Simulation summary

| formula | space group | method | average electronic dielectric constant | lab value |
|---|---|---|---|---|
| beta-SnS | - | r2SCAN+rVV10 and r2SCAN | 16.59 | SnS (Pnma): electronic permittivity 14 (single crystal, along c, 300 K, oscillator fit to polarised far-infrared reflectivity) |
| Ba4O3 | P-43m, No. 215 | r2SCAN+rVV10 and r2SCAN | 17.45 | - |